Simulation summary

Crystal & Space group & expt. & Functional & Bulk modulus [GPa] \\
\hline
EuTiO$_{3}$ & Pm$\bar{3}$m & bulk modulus = 180.9 GPa (cubic perovskite, powder, 300 K, high-pressure x-ray diffraction) & r2SCAN0 & 209 \\
P$_{4}$O$_{6}$S$_{4}$ & I$\bar{4}$c2 & - & r2SCAN+rVV10 & 10 \\